Computed values

PtSe2 in Fd-3m, temperature: 300
functional: Boltzmann equation in PET-MAD, on a structure that the potential relaxed and DFT didn't
mean lattice thermal conductivity at 300 K by the Boltzmann equation in a learned potential: 15.52 W/(m K)
lattice thermal conductivity in its best direction at 300 K by the Boltzmann equation in a learned potential: 15.52 W/(m K)
lattice thermal conductivity in its worst direction at 300 K by the Boltzmann equation in a learned potential: 15.52 W/(m K)
ratio of the best direction's lattice thermal conductivity to the worst's at 300 K by the Boltzmann equation in a learned potential: 1.00
mean lattice thermal conductivity with one isotope of each element at 300 K by the Boltzmann equation in a learned potential: 16.20 W/(m K)
mean width of the phonons, as a share of their frequency, at 300 K by the Boltzmann equation in a learned potential: 0.36 %
lab value: PtSe2 (P-3m1): thermal conductivity 4.6 W/(m K) (give or take 0.7, along c, at room temperature, by frequency-domain thermoreflectance, on a bulk crystal)